Calculated properties

In the lab, BrKO3 (R3m) shows a standard entropy of 35.65 cal/(mol K) (298 K).
Task: estimate the GGA-PBEsol result for rhombohedral BrKO3 (R3m, No. 160).
Answer: S at 298.15 K 150.20 J/(mol K)

In experiments on NaI (Fm-3m) at ambient pressure, the linear thermal expansion coefficient is 45.1 10⁻⁶/K (283 K), the heat capacity is 52.1 J/(mol K) (298 K) and the standard entropy is 98.5 J/(mol K) (298 K). In experiments on NaI (NaCl structure, Fm-3m) at ambient pressure, the Grüneisen parameter is 1.66 (298 K, thermal expansion data).
Task: estimate the GGA-PBEsol result for rocksalt sodium iodide (NaI) (at a pressure of 1 GPa).
Answer: average linear thermal expansion coefficient at 300 K 31.77 ×10⁻⁶ K⁻¹, Grüneisen constant γ at 300 K 1.624, CP(T = 300 K) 50.98 J/(mol K) and S at 298.15 K 93.12 J/(mol K)

Q: What does PET-OMat, harmonic, on a structure that the potential relaxed and DFT didn't give for rhombohedral Mn5O8 (R-3m, No. 166)?
A: The edge ratio ν_high/ν_low of the lowest-lying vibrational band gap predicted by an ML potential (1 for a gapless spectrum) is 1.02, the vibrational zero-point energy calculated with a machine learning force field is 68.4 meV per atom and the vibrational entropy at 298 K by a learned potential is 218 J/(mol K).

Task: estimate the a learned potential, harmonic, at constant volume, on a structure that the potential relaxed and DFT didn't result for cubic Br6CsSnTl (F-43m, No. 216) (element: Tl).
Answer: constant-volume heat capacity CV at 298 K (MLIP, harmonic approximation) 218.7 J/(mol K)

Q: What does PBEsol, harmonic give for CsNaAc2O4 (P3m1)?
A: The ratio of upper to lower edge frequency of the lowest phonon band gap (PBEsol, 1 if no gap) is 1.1, the PBEsol zero-point energy is 35.3 meV per atom and the harmonic lattice entropy at 298 K from PBEsol phonons is 276.0 J/(mol K).

Q: What does PET-OMAD-S (machine-learned potential) give for InAl2NAs2 (I-4m2)?
A: The wavenumber of the lowest-lying optical phonon at the Brillouin zone centre (negative if imaginary) is 56.74 1/cm, the average linear thermal expansion coefficient at 300 K is 5.401 ×10⁻⁶ K⁻¹, the Grüneisen constant γ at 300 K is 0.728, the CP(T = 300 K) is 131.16 J/(mol K) and the S at 298.15 K is 165.36 J/(mol K).

Q: What does a learned potential, quasi-harmonic to first order, at constant pressure, on a structure that the potential relaxed and DFT didn't give for orthorhombic RuY3 (Pnma, No. 62)?
A: The heat capacity at constant pressure at 300 K by a learned potential is 97.6 J/(mol K).

Q: What does PBEsol+DMFT at 600 K with a fixed double counting give for Ti3SnH (Pm-3m) (double counting: fixed, kelvin: 600)?
A: The proportion of states on the magnetic ions at the poorer edge of the DMFT band gap, defined as 0 if the gap is absent or set by a broad band is 0.0 % and the electronic heat capacity coefficient by DMFT is 22.5 mJ/(mol K²).

Q: What does r²SCAN, harmonic give for tetragonal Ge2Ir2La (I4/mmm, No. 139) (element: Ge)?
A: The edge wavenumber ratio ν_high/ν_low for the first gap in the r2SCAN lattice vibration spectrum (1 in the absence of a gap) is 1.44, the zero-point energy (ZPE) calculated with r2SCAN is 28.3 meV per atom, the harmonic vibrational entropy at 298 K from r2SCAN is 179.0 J/(mol K), the r2SCAN Ge-projected mean phonon frequency ⟨ω⟩ is 202 1/cm, the r²SCAN average force constant of germanium is 188 N/m and the RMS displacement of Ge along one axis at 0 K (r2SCAN) is 0.0367 angstrom.

Task: estimate the PET-OMAD-S (machine-learned potential) result for cubic NiSiTi (F-43m, No. 216).
Answer: wavenumber of the lowest-lying optical phonon at the Brillouin zone centre (negative if imaginary) 302.6 1/cm, average linear thermal expansion coefficient at 300 K 7.501 ×10⁻⁶ K⁻¹, Grüneisen constant γ at 300 K 1.368, CP(T = 300 K) 65.43 J/(mol K) and S at 298.15 K 65.28 J/(mol K)

Experiment gives MgS (Fm-3m) a standard entropy of 50 J/(mol K) (298 K).
Task: estimate the r²SCAN+rVV10, harmonic result for wurtzite MgS (P63mc).
Answer: edge wavenumber ratio ν_high/ν_low for the first gap in the r2SCAN lattice vibration spectrum (1 in the absence of a gap) 1.07, zero-point energy (ZPE) calculated with r2SCAN 46.5 meV per atom and harmonic vibrational entropy at 298 K from r2SCAN 50.2 J/(mol K)

Q: What does PET-OMat, harmonic (on a structure that the potential relaxed and DFT didn't) give for hexagonal BaGdH6Rb (P-6, No. 174)?
A: The edge ratio ν_high/ν_low of the lowest-lying vibrational band gap predicted by an ML potential (1 for a gapless spectrum) is 2.85, the vibrational zero-point energy calculated with a machine learning force field is 101.3 meV per atom, the vibrational entropy at 298 K by a learned potential is 170.1 J/(mol K) and the constant-volume heat capacity CV at 298 K (MLIP, harmonic approximation) is 129.6 J/(mol K).

In experiments on GaP0.5As0.5 (alloy, F-43m), the linear thermal expansion coefficient is 5.91 10⁻⁶/K (lattice constant measurements).
Q: What does PET-OMAD-S (machine-learned potential) give for tetragonal AsGa2P (P-4m2, No. 115)?
A: The wavenumber of the lowest-lying optical phonon at the Brillouin zone centre (negative if imaginary) is 64.16 1/cm, the average linear thermal expansion coefficient at 300 K is 5.866 ×10⁻⁶ K⁻¹, the Grüneisen constant γ at 300 K is 0.707, the CP(T = 300 K) is 91.04 J/(mol K) and the S at 298.15 K is 121.52 J/(mol K).

Q: What does a learned potential, quasi-harmonic to first order, at constant pressure, on a structure that the potential relaxed and DFT didn't give for Pr2MgAu5Hg2 (R-3m)?
A: The heat capacity at constant pressure at 300 K by a learned potential is 254 J/(mol K).

Task: estimate the PET-OMAD-S (machine-learned potential) result for cubic SSe3Sr4 (Pm-3m, No. 221).
Answer: average linear thermal expansion coefficient at 300 K 15.53 ×10⁻⁶ K⁻¹, Grüneisen constant γ at 300 K 1.587, CP(T = 300 K) 197.52 J/(mol K) and S at 298.15 K 316.64 J/(mol K)

Task: estimate the PET-OMAD-S (machine-learned potential) result for tetragonal AlAs3B2 (I-4m2, No. 119).
Answer: wavenumber of the lowest-lying optical phonon at the Brillouin zone centre (negative if imaginary) 103.5 1/cm, average linear thermal expansion coefficient at 300 K 4.579 ×10⁻⁶ K⁻¹, linear thermal expansion coefficient perpendicular to the c axis at 300 K -1.679 ×10⁻⁶ K⁻¹, αc at 300 K 17.09 ×10⁻⁶ K⁻¹, Grüneisen constant γ at 300 K 0.724 and CP(T = 300 K) 117.24 J/(mol K)

Task: estimate the GGA-PBEsol result for defect chalcopyrite cadmium aluminum selenide (CdAl2Se4) (I-4, No. 82).
Answer: average linear thermal expansion coefficient at 300 K 8.217 ×10⁻⁶ K⁻¹, Grüneisen constant γ at 300 K 0.599, CP(T = 300 K) 161.21 J/(mol K) and S at 298.15 K 243.53 J/(mol K)

Task: estimate the a learned potential, harmonic, on a structure that the potential relaxed and DFT didn't result for monoclinic Ba2Br5I2La (P21/m, No. 11).
Answer: minimum optical mode frequency at Γ from a machine-learning force field (MLFF, imaginary modes negative) 28 1/cm, ω_max(Γ) (MLIP, no LO-TO splitting) 166 1/cm, lowest vibrational wavenumber among modes that double the unit cell (machine-learned force field, negative when imaginary) 16 1/cm, MLIP-predicted mean phonon wavenumber 93 1/cm and vibrational entropy at 298 K by a learned potential 472 J/(mol K)

Experiment gives NaBr (Fm-3m) a linear thermal expansion coefficient of 43 10⁻⁶/K (NaCl type), a Grüneisen parameter of 1.697 (rock salt, 298 K), a heat capacity of 51.38 J/(mol K) (298 K) and a standard entropy of 86.8 J/(mol K) (298.15 K, evaluated compilation).
Task: estimate the PET-OMAD-S (machine-learned potential) result for rocksalt sodium bromide (NaBr) (Fm-3m, No. 225).
Answer: average linear thermal expansion coefficient at 300 K 40.85 ×10⁻⁶ K⁻¹, Grüneisen constant γ at 300 K 1.665, CP(T = 300 K) 51.58 J/(mol K) and S at 298.15 K 86.88 J/(mol K)

In experiments on ZnS (F-43m), the linear thermal expansion coefficient is 6.36 10⁻⁶/K (zincblende, 300 K), the Grüneisen parameter is -0.14 (zincblende, low-temperature limit, from thermal expansion), the heat capacity is 46 J/(mol K) (sphalerite) and the standard entropy is 57.74 J/(mol K) (sphalerite, 298 K).
Q: What does LDA give for zincblende zinc sulfide (ZnS)?
A: The average linear thermal expansion coefficient at 300 K is 5.671 ×10⁻⁶ K⁻¹, the Grüneisen constant γ at 300 K is 0.748, the CP(T = 300 K) is 44.76 J/(mol K) and the S at 298.15 K is 57.10 J/(mol K).

Q: What does GGA-PBEsol give for rhombohedral LiN2NaO6 (R-3, No. 148)?
A: The average high-frequency dielectric constant is 2.491, the average linear thermal expansion coefficient at 300 K is 38.66 ×10⁻⁶ K⁻¹, the Grüneisen constant γ at 300 K is 1.605, the CP(T = 300 K) is 171.8 J/(mol K), the S at 298.15 K is 196.0 J/(mol K) and the polarization-averaged long-wavelength refractive index is 1.578.

Task: estimate the self-consistent phonons (a learned potential corrected by r²SCAN+rVV10, on DFT's structure as the potential relaxed it when warm) result for monoclinic AsK2S3Tl (Cm, No. 8) (temperature: 300).
Answer: vibrational free energy F_vib at T = 300 K (SCPH, r²SCAN-corrected ML potential) -40.7 meV per atom, vibrational entropy at 300 K from SCPH with an r2SCAN-corrected machine-learning potential 276.5 J/(mol K) and dynamical stabilization temperature (SCPH, r2SCAN-corrected potential) 0.0 K

As measured, YVO4 (I41/amd) has a linear thermal expansion coefficient of 7.3 10⁻⁶/K and a heat capacity of 104 J/(mol K) (single crystal, 300 K).
Q: What does GGA-PBEsol give for YVO4 (I41/amd)?
A: The wavenumber of the lowest-lying optical phonon at the Brillouin zone centre (negative if imaginary) is 87.93 1/cm, the average linear thermal expansion coefficient at 300 K is 3.804 ×10⁻⁶ K⁻¹, the Grüneisen constant γ at 300 K is 0.662, the CP(T = 300 K) is 111.78 J/(mol K) and the S at 298.15 K is 115.56 J/(mol K).

In the lab, AgMg (Pm-3m) shows a linear thermal expansion coefficient of 21 10⁻⁶/K (293 K) and a heat capacity of 48.8 J/(mol K) (290 to 373 K, mean over 17-100 C).
Task: estimate the PET-OMAD-S (machine-learned potential) result for β′-AgMg.
Answer: average linear thermal expansion coefficient at 300 K 23.10 ×10⁻⁶ K⁻¹, Grüneisen constant γ at 300 K 2.090, CP(T = 300 K) 49.32 J/(mol K) and S at 298.15 K 74.60 J/(mol K)

Task: estimate the PET-OMat, quasi-harmonic to first order, at constant pressure (on a structure that the potential relaxed and DFT didn't) result for orthorhombic FeO4Ru (Cmmm, No. 65).
Answer: heat capacity at constant pressure at 300 K by a learned potential 117.0 J/(mol K)

Task: estimate the PET-OMAD-S (machine-learned potential) result for tetragonal AsCa2 (I4/mmm, No. 139).
Answer: S at 298.15 K 110.82 J/(mol K)

Q: What does a learned potential, harmonic, at constant volume, on a structure that the potential relaxed and DFT didn't give for tetragonal O4VYb2 (P42/ncm, No. 138)?
A: The constant-volume heat capacity CV at 298 K (MLIP, harmonic approximation) is 142.8 J/(mol K).

Task: estimate the GGA-PBEsol result for tetragonal GeMg4Sn (P4/mmm, No. 123).
Answer: average linear thermal expansion coefficient at 300 K 16.09 ×10⁻⁶ K⁻¹, Grüneisen constant γ at 300 K 1.417, CP(T = 300 K) 143.04 J/(mol K) and S at 298.15 K 193.80 J/(mol K)

Task: estimate the r²SCAN, harmonic result for B2 RhY (at: M).
Answer: edge wavenumber ratio ν_high/ν_low for the first gap in the r2SCAN lattice vibration spectrum (1 in the absence of a gap) 1, zero-point energy (ZPE) calculated with r2SCAN 23.8 meV per atom, harmonic vibrational entropy at 298 K from r2SCAN 77.6 J/(mol K) and lowest phonon frequency at the M point (r2SCAN, negative if imaginary) 90 1/cm

Q: What does GGA-PBEsol give for delafossite CuLaO2 (R-3m, No. 166)?
A: The wavenumber of the lowest-lying optical phonon at the Brillouin zone centre (negative if imaginary) is 112.8 1/cm, the Grüneisen constant γ at 300 K is 0.426, the CP(T = 300 K) is 84.08 J/(mol K) and the S at 298.15 K is 110.40 J/(mol K).

Q: What does GGA-PBEsol give for rhombohedral Cd2STe (R3m, No. 160)?
A: The wavenumber of the lowest-lying optical phonon at the Brillouin zone centre (negative if imaginary) is 34.92 1/cm, the average linear thermal expansion coefficient at 300 K is 5.491 ×10⁻⁶ K⁻¹, the Grüneisen constant γ at 300 K is 0.591, the CP(T = 300 K) is 95.72 J/(mol K) and the S at 298.15 K is 168.20 J/(mol K).

Task: estimate the PBEsol, quasi-harmonic to first order, at constant pressure result for tetragonal NbSiZr (P4/nmm, No. 129).
Answer: constant-pressure heat capacity at 300 K calculated with PBEsol 68.7 J/(mol K)